Table 7. Ionization potential of some elements
Element	IE (kJ/mol)
niobium	652
molybdenum	684
technetium	687
ruthenium	710
rhodium	720
palladium	804